DFT results

According to DFT-r2SCAN, YPdF5 in P-1 has an energy above hull of 117 meV/atom, a cohesive energy of 4.85 eV/atom and a density of 4.19 g/cm³.
According to r2SCAN+U+rVV10, CoC4O4·4H2O in C2/c has a field gradient Vzz (Co) of 10.5 ×10²¹ V/m², a field gradient's asymmetry (Co) of 0.60, a quadrupole coupling size (Co) of 107 MHz and a highest NQR line (Co) of 22.1 MHz.
According to DFT-r2SCAN, Rh₅Al₆ in #71 has a reflectance (450 nm) of 43 %, a reflectance (550 nm) of 57 %, a reflectance (633 nm) of 59 % and a reflectance (650 nm) of 59 %.
At the r2SCAN + SOC level, conduction electrons in BaS₃ (barium trisulfide) in #18 shows a Seebeck coefficient at 600 K (doping 1e+18 per cm³) of -532 μV/K, a Seebeck coefficient at 600 K (doping 1e+19 per cm³) of -336 μV/K, a Seebeck coefficient at 600 K (doping 1e+20 per cm³) of -156 μV/K and a Seebeck coefficient at 600 K (doping 1e+21 per cm³) of -60 μV/K.
According to DFT-r2SCAN, ErAs on 6H-SiC (0001̄) has an interface energy of 2.52 J/m².
According to r2SCAN+rVV10 and r2SCAN, Bi₃ScS₆ in #148 has an electron Frohlich coupling of 1.15, an electron polaron binding of 36 meV, an electron polaron mass of 0.63 m_e and a mean longitudinal polar phonon of 31 meV.
At the DFT-PBEsol level, WPd₆In in #123 shows a volume of 15 Å³/atom.
At the G₀W₀@PBE level, rock-salt strontium monoxide (geometry optimized with r2SCAN) shows a theoretical band gap of 5.4 eV. Measurements on it find a band gap of 5.77 eV.
At the PET-MAD-S 1.6 (machine-learned potential) level, Rh2Ni2Mg3In in Fmmm (-1.5% biaxial strain in the (100) plane) shows a lowest optical phonon at the zone centre (negative if imaginary) of 59.08 cm⁻¹.
At the DFT-r2SCAN level, Zr₄GaC₂As in #187 shows a unscreened plasma energy of free electrons of 3.97 eV, a least unscreened plasma energy over polarisations of 2.08 eV, a lowest plasmon of 18.68 eV, a sunlight absorbed by an opaque piece of 50 %, a daylight through a 10 nm film of 30 % and a width of hyperbolic range of 0.00 eV.
According to DFT (LDA), Mg2HgZnS4 in Cm has a theoretical smallest direct gap of 1.293 eV.
According to r2SCAN+D3(BJ), LaBr₃ (lanthanum tribromide) in #63 (constrained to the NdBr₃ lattice) has a theoretical smallest direct gap of 3.262 eV. As measured, unstrained LaBr3 (P63/m) has a band gap of 5.9 eV.
According to DFT-HSE06, GeSiS₄ in #82 has a theoretical band gap of 3.5 eV.
At the DFT-r2SCAN level, RaSr₃Pb₂ in #26 shows a formation energy of -0.7 eV/atom.
At the r2SCAN+rVV10 shifted to the HSE06 gap level, WTeSe in P-3m1 shows a theoretical onset above band gap of 0.70 eV, an onset of direct absorption at 10 per μm of 1.76 eV, a direct absorption at 589 nm of 21 per μm and an efficiency of an ideal solar cell 0.5 μm thick by direct absorption of 14.6 %.
At the DFT-r2SCAN level, LaNiP in #194 shows a density of 6.60 g/cm³, an energy above competing phases of 11 meV/atom, a cohesive energy of 5.26 eV/atom and a states at Fermi level of 0.50 per eV per atom.
At the DFT-r2SCAN level, V₅Sb in #65 shows an interband ε2 (0.5 eV) of 69, an interband ε2 (0.75 eV) of 55, an interband ε2 (1 eV) of 45, an interband ε2 (1.25 eV) of 36, an interband ε2 (1.5 eV) of 29 and an interband ε2 (2 eV) of 21.
At the DFT-PBEsol level, Al₂PAs in #156 (under 2 GPa) shows a lowest optical phonon at the zone centre (negative if imaginary) of 78.39 cm⁻¹, a mean lattice thermal conductivity at 300 K of 43.48 W/(m K), a lattice thermal conductivity across the c axis at 300 K of 47.46 W/(m K), a lattice thermal conductivity along the c axis at 300 K of 35.53 W/(m K) and a mean lattice thermal conductivity at 300 K with a single isotope of each element of 43.48 W/(m K).
At the r2SCAN+rVV10 shifted to the HSE06 gap level, K2PbCl2F2 in I4/mmm shows a refractive index at 589 nm (across c) of 1.67 and a refractive index at 589 nm (along c) of 1.79.
According to DFT-HSE06, Pu₅S₆ in #12 has a theoretical band gap of 0.0 eV.
At the r2SCAN + SOC level, BTe in #166 shows a undoped conductivity over relaxation time (a, 900 K) of 0.0016 ×10¹⁸ per Ω m s and a undoped conductivity over relaxation time (c, 900 K) of 0.00090 ×10¹⁸ per Ω m s.
At the r2SCAN with HSE06 band edges level, Si_Ge in Be₂GeSiP₄ in #82 (under the most favorable growth conditions for the defect) shows a formation energy with Fermi level in mid gap of -0.02 eV.
According to DFT-HSE06, N_O in Ba₂SrO₃ in #71 (2d site at (0.5, 0, 0.5)) has a transition level above valence band (0/-1) of 2.18 eV and a transition level below conduction band (0/-1) of 1.36 eV.
At the SCAN level, PtCoSi in F-43m shows a volume of 13 Å³/atom.
According to r2SCAN with HSE06 band edges, Luᵢ in scheelite-type lutetium vanadate in #88 has a zero phonon line (hole capture at charge +2) of 2.57 eV, a relaxation energy (hole capture at charge +2) of 0.71 eV, a mean phonon energy (hole capture at charge +2) of 75 meV, a lower bound on the Huang Rhys factor (hole capture at charge +2) of 9.5, a classical barrier to nonradiative capture (hole capture at charge +2) of 1.22 eV and an emission peak if radiative (hole capture at charge +2) of 1.86 eV.
At the DFT-HSE06 level, Ca8Mg5Fe2Si16O48 in C2 shows a theoretical band gap of 4.0 eV.
According to r2SCAN+rVV10, Mn₂CrTiTe₆ in #146 has a quadrupole coupling size (Ti) of 9.69 MHz and a highest NQR line (Ti) of 2.08 MHz.
At the a photodiode's simulation (drift-diffusion, with HSE06's gap and AMSET on r2SCAN's bands) level, Na₃WSb₃Te₂O₁₈ in #143 (wavelength: 248, thickness: 2000, diameter: 80, bias: 5, gap: HSE06, bands: semilocal) shows a photodiode bandwidth of 5.20 GHz, a quantum efficiency at 248 nm of 100 %, a bandwidth-efficiency product of 5.20 GHz and a saturation current density of 342.1 A/cm².
At the r2SCAN + SOC level, BaCaVF6 in P-31c shows an orbital moments (spins along c, V) of -0.026 μB and an orbital moments (spins along [1 −1 0], V) of -0.026 μB.
According to r2SCAN+rVV10, Sr₃Au₂Zn₂Sb₄ in #164 has a bulk modulus of 54 GPa.
At the DFT-r2SCAN level, Sr6In5Ga in Cmmm shows a plasma frequency of 5.19 eV, a rms Fermi velocity of 8.10 ×10⁵ m/s, a resistivity times mean free path of 15.4 ×10⁻¹⁶ Ω m², a lowest plasma frequency of 4.85 eV, a highest plasma frequency of 5.36 eV and a resistivity times mean free path along best axis of 14.4 ×10⁻¹⁶ Ω m².
According to DFT-r2SCAN, Hf₃Zr₃MnBi₂ in #189 has a states at Fermi level with spin-orbit coupling of 0.48 per eV per atom.